HSE06 with spin–orbit coupling predicts that mobile electrons in Ga2Ge2O7 [#12] has a Seebeck coefficient at 600 K and a carrier concentration of 1e+18 cm⁻³ of -426 μV K⁻¹, a Seebeck coefficient at 600 K and a carrier concentration of 1e+19 cm⁻³ of -233 μV K⁻¹ and a Seebeck coefficient at 600 K and a carrier concentration of 1e+20 cm⁻³ of -81 μV K⁻¹.
r²SCAN predicts that PuTiF7 [P21] has a calculated smallest valence-to-conduction band separation at the same k-point of 0.47 eV and a calculated energy gap including spin-orbit interaction of 0.26 eV.
r²SCAN predicts that MgAg6Al3 [P21/m] has a ⟨q_Bader⟩(Mg) of 1.57 e, a ⟨q_Bader⟩(Ag) of -0.80 e and a ⟨q_Bader⟩(Al) of 1.08 e.
r²SCAN predicts that Ba2Pd6ZnGe [#12] has an imaginary part of the dielectric constant due to interband transitions at 3 eV of 11 and an imaginary part of the dielectric constant due to interband transitions at 5 eV of 4.4.
DD-RSH-CAM gives substitutional Al on the Mg site in BaMg2Sb2 [#164] a charge-state transition level (+/0) referenced to the VBM of 1.44 eV and a donor ionization energy (+/0) of 0.02 eV.
r2SCAN+rVV10 gives C15H18ClIN2O2Pt [#2] a ⟨q_Bader⟩(Cl) of -0.51 e.
MACE-MPA-0 (machine-learned potential) predicts that ordered Mg0.25Cd0.75Se0.25S0.25Te0.5 [#8] has an average volume per atom of 31.4 Å^3/atom.
PBEsol+DMFT gives WMoSe4 [P-6m2] a calculated E_gap of 0.95 eV. In the lab, Mo0.5W0.5Se2 (monolayer, P63/mmc) shows an optical gap of 1.57 eV (monolayer, 300 K, photoluminescence).